Simulation summary

Compound, Symmetry, measured, Method, Volume per atom [Å³ per atom]
antifluorite K2O, Fm-3m, volume = 22.22 Å³/atom (diffraction), r2SCAN meta-GGA, 21.5
In, I4/mmm, volume = 25.49 Å³/atom (diffraction), GGA-PBE, 27.5
CaGaC, P4/nmm, -, GGA-PBEsol, 17.0
TiMnGa, P6_3/mmc, -, GGA-PBE, 14.6